At the HSE level, ZnSnAsP in I2₁2₁2₁, #24 shows a phonon thermal conductivity along a at 300 K from the BTE with HSE06 force constants of 22.02 W m-1 K-1, a HSE06 phonon thermal conductivity in the b direction at 300 K from Boltzmann transport theory of 23.41 W m-1 K-1, a component of the lattice thermal conductivity tensor along c at 300 K (DFT-HSE06, BTE) of 21.95 W m-1 K-1, a HSE06 BTE mean free path Λ_50 at 50% thermal conductivity accumulation at 300 K of 616.0 nm, a Tr(κ_L)/3 of the isotope-pure crystal at 300 K from the phonon Boltzmann equation with HSE06 of 23.21 W m-1 K-1 and a 4ph share of the total scattering rate of heat-carrying phonons at 300 K (HSE06 phonon BTE) of 9.0 %. In experiments on ZnSnAsP (alloy, I-42d), the thermal conductivity is 2.3 W/(m K) (300 K, flash thermal diffusivity).